Computed values

Calculations on PdNiCo$_6$ (space group Fm$\bar{3}$m) with r2SCAN yield a magnetic moment per atom of 1.55 μ_B/atom. With r2SCAN, we obtain for amorphous Si18Ga9Ge6Se67 (remark: a learned potential made the glass) a dielectric constant κ (static) of 7.293. Calculations on ordered LaSe$_{0.8}$S$_{0.2}$(100) surface (space group I4/mmm) (6.3-Å-thick slab) with PBEsol yield a workfunction of 2.45 eV. With r2SCAN+rVV10, we obtain for SeIBr (space group Cm) an electric field gradient V$_{zz}$ at I of 140 ×10²¹ V/m², an I-site field-gradient asymmetry parameter of 0.07, a magnitude of the I quadrupole coupling constant of 2332 MHz and a highest pure quadrupole resonance frequency of iodine of 699 MHz. With HSE06, we obtain for NpCs$_4$O$_5$ (space group I4) a calculated band-gap energy of 3.65 eV. With r2SCAN+U shifted to the HSE06 gap, we obtain for V$_2$ZrCeO$_6$ (space group R3) a calculated absorption onset relative to the band gap of 0.03 eV, a photon energy at which the direct absorption coefficient reaches 10 μm⁻¹ of 2.05 eV and a maximum theoretical PV efficiency for a 0.5-micrometer-thick absorber (direct absorption only) of 13.9 %. With r2SCAN, we obtain for HfNiGa (space group P-62c) a Hf-5d N(E$_F$) per eV per Hf atom of 0.46, a Ni-3d N(E$_F$) per eV per Ni atom of 0.29, a Ga-4s N(E$_F$) per eV per Ga atom of 0.014 and a Ga-4p N(E$_F$) per eV per Ga atom of 0.16. With r2SCAN, we obtain for Ti$_3$O$_3$N$_2$ (space group Cmcm) an average second-order on-site IFC of Ti atoms of 302 N/m, an average second-order on-site IFC of O atoms of 206 N/m and an average second-order on-site IFC of N atoms of 278 N/m. Calculations on electron transport in HgAsP (space group P3m1) with HSE06 + SOC yield a thermoelectric power (TEP) at 600 K with doping of 1e+18 per cubic centimetre of -478 μV/K, a thermoelectric power (TEP) at 600 K with doping of 1e+19 per cubic centimetre of -309 μV/K, a thermoelectric power (TEP) at 600 K with doping of 1e+20 per cubic centimetre of -139 μV/K and a thermoelectric power (TEP) at 600 K with doping of 1e+21 per cubic centimetre of -60 μV/K. With r2SCAN and r2SCAN+rVV10, we obtain for Al$_2$MgTe$_4$ (space group I$\bar{4}$) (remark: signs depend on the cell's orientation) an ionic contribution to the electro-optic coefficient r$_{41}$ of -0.29 pm/V, an ionic contribution to the electro-optic coefficient r$_{63}$ of 0.07 pm/V, an ionic contribution to the electro-optic coefficient r$_{13}$ of 0.04 pm/V and an ionic contribution to the electro-optic coefficient r$_{51}$ of -0.06 pm/V. With r2SCAN, we obtain for Mg6GeO8 (space group Fm-3m) (remark: doubtful) a directional harmonic mean hole mass ⟨1/m$_h$*⟩⁻¹ of 1.204 m0. Calculations on CO$_2$ (space group Pnma) with rVV10 (remark: without LO-TO splitting) yield a highest Γ-point phonon frequency of 2320 cm⁻¹. In the lab, CO2 (alpha-CO2 (cubic), Pa-3) shows a highest zone-centre phonon of 2344 cm⁻¹ (film, 65 K, infrared transmission spectroscopy).